DFT results

r2SCAN+rVV10 with HSE06 band edges predicts that hexagonal YB₂(112̄0) on monoclinic Ta₂O₅(110) (remark: this method failed a lab check: a barrier's change between two metals on one substrate) has an electron barrier of 0.758 eV and a hole barrier of 3.93 eV. hybrid DFT (HSE06) gives YScIn₂N₄ [#119] a volume of 12.8 Å³ per atom. r2SCAN+rVV10 predicts that the cubic TiN(100)/cubic K₂PtCl₆(100) interface (remark: this method failed a lab check: work of separation) has a work of separation of 1.04 J/m². r2SCAN+rVV10 gives Ca₃SnSe₄ [#221] a density of 4.42 g/cm³ and a cohesive energy of 4.47 eV/atom. hybrid DFT (HSE06) predicts that Zn2RuCl6 [C2/m] has a calculated least direct gap of 3.65 eV. DFT (LDA) gives MoIr₃ [#221] a volume of 13.9 Å³ per atom. Experiment gives MoIr3 (P63/mmc) a volume of 14.29 Å³/atom (diffraction). vdW-DF2 predicts that tellurium substituting for selenium (Te_Se) (6-fold site) in Bi₈Se₃ [#12] (1 of 9 replaced) has a substitution energy of 0.40 eV. a dielectric-dependent hybrid + spin-orbit coupling predicts that the BaZrO₃/SrZrO₃ interface grown on LaInO₃(001) (remark: this method failed a lab check: barrier for electrons) has an electron barrier from the first layer into the second of 0.515 eV.